Calculated properties

According to r2SCAN meta-GGA, Co3Ni2GeSi4 (space group Amm2, #38) has a calculated band-gap energy of 0.00 eV.

According to HSE06 hybrid DFT, MgGaBi (space group Pnma) has a calculated band-gap energy of 0.00 eV.

According to GW (G0W0 from r2SCAN), YOF (space group Pnma, #62) has a calculated band-gap energy of 8.04 eV. Experimentally, YOF (R-3m) has a band gap of 7.2 eV (powder).

At the r2SCAN meta-GGA level, Ca2CuZn4Si3 (space group P-4m2, #115) shows a calculated band-gap energy of 0.00 eV.